Computed values

According to DFT (r2SCAN), Ca2Pd7Al12 (P-6) has a shear modulus of 35.9 GPa, a Young's modulus of 97.2 GPa, a Poisson ratio of 0.35, a density of 5.40 g/cm³, a hydrostatic bulk modulus of 111 GPa and a universal anisotropy index of 0.66.

At the DFT (r2SCAN) level, Na2BaMg(PO4)2 (P-3m1) shows a field gradient Vzz (P) of -1.81 ×10²¹ V/m² and a field gradient's asymmetry (P) of 0.00.

At the r2SCAN shifted to the HSE06 gap level, Li2CaHgCl6 (R3, #146) shows a refractive index at long wavelengths of 1.81, an electronic permittivity of 3.26, a refractive index at 589 nm of 1.84, a birefringence at long wavelengths of 0.025, a birefringence at 589 nm of 0.028 and a Abbe number of 28.

According to r2SCAN+U, Rh2O3(II)-type iron sesquioxide (Pbcn, #60) has an energy above hull of 58 meV/atom and a density of 5.38 g/cm³. As measured, Fe2O3 (hematite, R-3c) has a density of 5.2 g/cm³ (298 K).

According to hybrid DFT (HSE06), YTaON2 (P1, #1) has a calculated least direct gap of 2.94 eV, a calculated band gap with spin-orbit coupling of 2.86 eV and a calculated least direct gap with spin-orbit coupling of 2.90 eV. Experiment gives YTaON2 (alloy, Pnma) a band gap of 2.1 eV (diffuse reflectance).

According to hybrid DFT (HSE06), MnTeS2 (R-3m, #166) has a magnetic moment of 1.01 μB/atom.

According to hybrid DFT (HSE06), ZnIr2Se4 (Fd-3m) has a calculated band gap of 1.64 eV.

At the r2SCAN+rVV10 level, LaCeH2Cl4 (P-6m2, #187) shows an energy above hull of 1 meV/atom, a cohesive energy of 4.43 eV/atom and a density of 3.94 g/cm³.

According to DFT (PBEsol), Pb3TiO5 (P21, #4) has a bulk modulus of 22 GPa.

According to DFT (LDA), CaGeTe2 (Fd-3m, #227) has a formation energy of -0.83 eV/atom.

At the r2SCAN+rVV10 level, Tl2PdI2Cl2 (Pmm2, #25) shows an electron effective mass of 0.71 m_e.

According to r2SCAN+rVV10, amorphous C:H (45 at.% H, 2.090 g/cm3) (remark: a learned potential made the glass; the glass is under strong stress; this method failed its lab check; its conductivities tend to be low) has a Allen-Feldman thermal conductivity (600 K) of 1.84 W/(m K).

According to Boltzmann equation in r2SCAN+rVV10, PbB4O7 (lead tetraborate) (Pmn21, #31) has a share of the lattice thermal conductivity that is tunnelling between modes at 300 K by the Boltzmann equation in r2SCAN of 4.00 %, a ratio of the best direction's lattice thermal conductivity to the worst's at 300 K by the Boltzmann equation in r2SCAN of 1.49, a lattice thermal conductivity in its worst direction at 300 K by the Boltzmann equation in r2SCAN of 7.89 W/(m K), a mean width of the phonons, as a share of their frequency, at 300 K by the Boltzmann equation in r2SCAN of 0.80 % and a mean lattice thermal conductivity in r2SCAN with dispersion forces at 300 K of 10.0 W/(m K).

According to DFT (r2SCAN), Pb4S3Te (Cmmm, #65) has a calculated widest gap near the Fermi level of 0.460 eV and a calculated gap between filled and empty levels of 0.460 eV.

According to DFT (r2SCAN), Nb3Sb (Pm-3n) has a magnetic moment of 0.00 μB/atom.

According to r2SCAN + SOC, n-type conduction in Ge2Ta2O7 (Cmc21, #36) has a Seebeck coefficient at 300 K (doping 1e+18 per cm³) of -512 μV/K, a Seebeck coefficient at 300 K (doping 1e+19 per cm³) of -316 μV/K, a Seebeck coefficient at 300 K (doping 1e+20 per cm³) of -135 μV/K and a Seebeck coefficient at 300 K (doping 1e+21 per cm³) of -41 μV/K.

According to r2SCAN+rVV10, the orthorhombic RbO(011)/hexagonal WSe2(0001) interface has a work of separation of 0.292 J/m², a shortest distance across of 3.40 Å and an interface dipole of -2.13 eV.

At the r2SCAN with HSE06 band edges level, largely disordered BaPt/ZrO2, interfacial oxygen 7 nm⁻² (remark: a learned potential made the glass; doubtful) shows a hole barrier of 3.914 eV.

According to DFT (r2SCAN), TaRu2 (Pnma, #62) has an interband ε2 (3 eV) of 28 and an interband ε2 (5 eV) of 17.

According to DFT (r2SCAN), Sr2Zn3Ga4Ge (P-4m2, #115) has a plasma frequency of 4.84 eV, a rms Fermi velocity of 7.46 ×10⁵ m/s, a resistivity times mean free path of 16.8 ×10⁻¹⁶ Ω m², a lowest plasma frequency of 2.89 eV, a highest plasma frequency of 5.57 eV and a resistivity times mean free path along best axis of 13.2 ×10⁻¹⁶ Ω m².

According to Boltzmann equation in r2SCAN+U, Zn4MnO5 (I-4m2, #119) (temperature: 300) has a mean width of the phonons, as a share of their frequency, at 300 K by the Boltzmann equation in r2SCAN+U of 0.92 % and a share of the lattice thermal conductivity that is tunnelling between modes at 300 K by the Boltzmann equation in r2SCAN+U of 1.60 %.

At the r2SCAN+U level, CuNi2IrO6 (R3, #146) shows a spin polarisation at Fermi level of -98 %.

According to hybrid DFT (HSE06), Ag2CdSiTe4 (I-42m, #121) has a formation energy of -0.28 eV/atom.

According to DFT (r2SCAN), CuMg2GaS4 (I-42m) has a largest Pockels coefficient of 0.60 pm/V, a largest n3r of 7.48 pm/V and a largest n3r over the permittivity along the field of 1.00 pm/V.

According to r2SCAN+rVV10, the tetragonal Ta2B(101)/cubic TiW(110) [bcc (110)] interface has a work of separation of 4.93 J/m², a shortest distance across of 2.32 Å and a contact potential of -0.97 eV.

According to DFT (r2SCAN), CrRu6Al5 (Cmmm, #65) has a unscreened plasma energy of free electrons of 4.25 eV, a least unscreened plasma energy over polarisations of 3.93 eV, a lowest plasmon of 20.99 eV, a plasmonic quality −ε1/ε2 at 633 nm of 0.20, a sunlight absorbed by an opaque piece of 41 % and a daylight through a 10 nm film of 21 %.

According to GLLB-SC, NaYRuH6 (F-43m, #216) has a calculated band gap of 4.72 eV.

According to r2SCAN + SOC, holes in tetragonal SrC2 (I4/mmm) has a Seebeck coefficient at 900 K (doping 1e+18 per cm³) of 858 μV/K, a Seebeck coefficient at 900 K (doping 1e+19 per cm³) of 660 μV/K, a Seebeck coefficient at 900 K (doping 1e+20 per cm³) of 462 μV/K and a Seebeck coefficient at 900 K (doping 1e+21 per cm³) of 267 μV/K.

At the r2SCAN+U level, NiTi2O5 (C2/c, #15) shows a shear modulus of 85.3 GPa, a Young's modulus of 223 GPa, a Poisson ratio of 0.31, a density of 4.65 g/cm³, a hydrostatic bulk modulus of 192 GPa and a universal anisotropy index of 0.15.

At the DFT (r2SCAN) level, SmZrF7 (P21, #4) shows a rms displacement along one axis at 0 K (Sm) of 0.032 Å, a rms displacement along one axis at 0 K (Zr) of 0.035 Å and a rms displacement along one axis at 0 K (F) of 0.072 Å.

According to r2SCAN and r2SCAN+rVV10, 2H-SnS2 (P-3m1) has an electronic permittivity of 6.72, an ionic permittivity of 6.43, a refractive index of 2.59, a birefringence of 0.462, a reflectance below the gap of 0.197 and an electronic polarisability of 10.8 Å³ per formula unit. When it is measured, the electronic permittivity is 7.6 (in the basal plane), the refractive index is 2.16 (along c) and the size of the birefringence is 0.69 (CdI2 type, single crystal, at 690 nm).

According to r2SCAN+U, Li6FeV3(PO4)6 (P1, #1) has a field gradient Vzz (Fe) of 2.54 ×10²¹ V/m² and a field gradient's asymmetry (Fe) of 0.80.